HSE run on potassium bismuth copper sulfide (KBi2CuS4) in Cmc21, missing S atom (v_S), site 4a at 0 0.43 0.01 (remark: further charges may be stable) finished: transition level above valence band (+2/0) = 1.07 eV, transition level below conduction band (+2/0) = 0.43 eV
r²SCAN run on copper zinc chromium selenide (CuZnCr4Se8) in F-43m, at 300 K finished: frequency below which heat is carried (50%) = 47 cm-1, frequency below which heat is carried (90%) = 106 cm-1
r²SCAN run on intermetallic La5In2Ga in Pbam finished: volume = 31.9 Å³ per atom
GGA-PBEsol run on magnesium lanthanum palladium germanide (MgLaPd2Ge2) in P-3m1 finished: volume = 19.0 Å³ per atom
r²SCAN+U run on titanium niobium oxide (Ti3NbO8) in P2/m finished: shear modulus = 104 GPa, Young's modulus = 269 GPa, Poisson ratio = 0.29, density = 4.67 g/cm³, hydrostatic bulk modulus = 217 GPa, universal anisotropy index = 1.4
r²SCAN run on Fe2AlB2 MAB phase finished: mean linear thermal expansion at 300 K = 7.2 ppm/K, mean linear thermal expansion from 300 to 1000 K = 8.7 ppm/K, fully quasi harmonic thermal expansion at 300 K = 7.4 ppm/K, electrons part of thermal expansion = -0.1 ppm/K, mean Gruneisen parameter at 300 K = 1.45, thermal pressure at 300 K = 4.8 MPa/K [experiment: linear thermal expansion coefficient 13.5 10⁻⁶/K (polycrystal, 295 to 1348 K, dilatometry)]
r²SCAN+rVV10 with HSE06 band edges run on film of cubic ScPtSb(110) on monoclinic HgCdO2(100) finished: valence offset (film less substrate) = 1.91 eV, conduction offset (film less substrate) = 0.832 eV
r²SCAN+U run on Ba2FeTeO6 in C2/m finished: field gradient Vzz (Fe) = 18.0 ×10²¹ V/m², field gradient's asymmetry (Fe) = 0.54
r²SCAN+U+rVV10 run on NiSb2F12 in P-1, (011) surface, ending in F over F and F, from the bulk band edges finished: surface ionization energy = 10.85 eV
r²SCAN run on nickel palladium sulfide (NiPd3S4) in P42/m finished: net moment = 0.00 μB per atom
HSE run on sodium indium chloride (Na3InCl6) in P-31c, (0001) surface plane, top layer Na, then 3 Cl, from the bulk band edges finished: surface electron affinity = 4.41 eV
r²SCAN+rVV10 run on Zn4(P2S6)3 in C2/m finished: elastic constant (C11) = 38.7 GPa, elastic constant (C12) = 9.4 GPa, elastic constant (C13) = 7.2 GPa, elastic constant (C22) = 72.0 GPa, elastic constant (C23) = 7.0 GPa, elastic constant (C33) = 28.2 GPa
WC run on platinum copper antimonide (PtCuSb2) in P-3m1, on the lattice of NiCuSb2 (remark: doubtful) finished: mean Fermi velocity = 8.231 10⁵ m/s
GGA-PBEsol run on intermetallic CdRhNiSn in F-43m finished: lowest optical phonon at the zone centre (negative if imaginary) = 112.9 cm⁻¹
r²SCAN+rVV10 run on Al3AsTe3 in Cm, at 600 K finished: cubic forces at classical thermal displacements percent of harmonic = 24, four phonon percent of heat carrying phonons scattering = 21, tunnelling percent of conductivity = 2
r²SCAN run on lanthanum copper magnesium selenide (LaCuMg2Se4) in Cmcm finished: electron density of states mass = 0.43 m_e, effective density of conduction states at 300 K = 7e+18 per cm³, distance to the next conduction band = 0.40 eV, hole mass = 1.2 m_e, hole density of states mass = 1.7 m_e, effective density of valence states at 300 K = 5.6e+19 per cm³
r²SCAN run on BaMg4Ge2Si in P4/mmm finished: calculated band gap = 0.00 eV
r²SCAN+rVV10 run on AlSiTe3 in P-31m, at 300 K finished: lattice thermal conductivity = 4.7 W/(m K), isotopically pure lattice thermal conductivity = 4.9 W/(m K), lattice thermal conductivity in 100 nm grains = 3.1 W/(m K), lattice thermal diffusivity = 3.6 mm²/s, isochoric heat capacity = 1.31 MJ/(m³ K), heat capacity weighted anharmonic linewidth percent of frequency = 2.0
r²SCAN run on Mo2SbSe2 in P21/m finished: elastic constant (C46) = 7.6 GPa
HSE run on Ca2TmSbO6 in R-3 finished: energy of formation = -2.77 eV per atom
r²SCAN+rVV10 run on amorphous 62.8HfO2–30.9SiO2–6.4Y2O3 (mol%) (remark: a learned potential made the glass) finished: electronic dielectric constant = 3.64, static dielectric constant = 14.1
r²SCAN run on GaAlO3 in Pna21, (100) surface, ending in 2 O (out of Ga2Al2O3) over Ga2Al2O (out of Ga2Al2O3) and 6 O finished: filled surface states above valence top = 0.40 eV, empty surface states below conduction bottom = 0.47 eV, tensile surface stress averaged over directions = 2.8 N/m
r²SCAN run on TiCrGe in P-62m finished: reflectance (450 nm) = 53 %, reflectance (550 nm) = 53 %, reflectance (633 nm) = 54 %, reflectance (650 nm) = 54 %
r²SCAN+rVV10 run on CuNb4C2S4 in P3m1 finished: band centre from the Fermi level (filled shells, S 3p) = -4.01 eV
GGA-PBEsol run on NaCl-type tin monoarsenide, at 3 GPa finished: elastic constant C44 = 22.39 GPa, Poisson's ratio (Hill average) = 0.311, longitudinal speed of sound in a polycrystal = 4.404 km/s, transverse speed of sound in a polycrystal = 2.308 km/s, elastic Debye temperature = 272.3 K [experiment: SnAs (Fm-3m) at ambient pressure: Debye temperature 235 K (calorimetric)]
GGA-PBEsol run on LaNiZnSi in R3m finished: resistivity times mean free path, ρλ (mean over directions) = 13.85 10⁻¹⁶ Ω m², resistivity times mean free path, ρλ (in the basal plane) = 12.95 10⁻¹⁶ Ω m², resistivity times mean free path, ρλ (along c) = 16.09 10⁻¹⁶ Ω m², Poisson's ratio (Hill average) = 0.310, longitudinal speed of sound in a polycrystal = 4.765 km/s, transverse speed of sound in a polycrystal = 2.501 km/s
r²SCAN run on rubidium lithium selenide (RbLi3Se2) in C2/m finished: energy above hull = 38 meV/atom, cohesive energy = 3.12 eV/atom, density = 3.13 g/cm³
r²SCAN run on cobalt nickel silicide (CoNi2Si6) in C2/m, Ga atom occupying a Si lattice site (Ga_Si) (4-fold site), 1 in 24 finished: lattice constant a = 5.338 Å, lattice constant b = 5.345 Å, lattice constant c = 8.480 Å, mean distance from the doped site to its 4 nearest neighbours = 2.372 Å, change in volume per atom = 0.470 %
revPBE0 run on InAl2AsPSb in C2 finished: shear modulus (Hill average) = 36.19 GPa, Young's modulus (Hill average) = 91.63 GPa, highest zone-centre vibration of the computed cell = 389.0 cm⁻¹, Poisson's ratio (Hill average) = 0.266, Vickers hardness (empirical estimate) = 5.465 GPa, longitudinal speed of sound in a polycrystal = 5.183 km/s
r²SCAN+rVV10 run on sodium thallium iodide (NaTlI2) in R-3m finished: field gradient Vzz (I) = 2.71 ×10²¹ V/m², field gradient's asymmetry (I) = 0.00, quadrupole coupling size (I) = 45.1 MHz, highest NQR line (I) = 13.5 MHz
r²SCAN with HSE06 band edges run on PbAs2O6 in P-31m, C atom occupying an O lattice site (C_O) (remark: further charges may be stable) finished: zero phonon line (electron capture at charge +2) = 2.13 eV, relaxation energy (electron capture at charge +2) = 1.63 eV, mean phonon energy (electron capture at charge +2) = 102 meV, classical barrier to nonradiative capture (electron capture at charge +2) = 0.04 eV
vdW-DF-cx run on zirconium tungsten silicide (ZrW2Si2) in P4/mbm (remark: doubtful: it includes the strain energy of another functional's geometry) finished: energy of formation = -0.27 eV per atom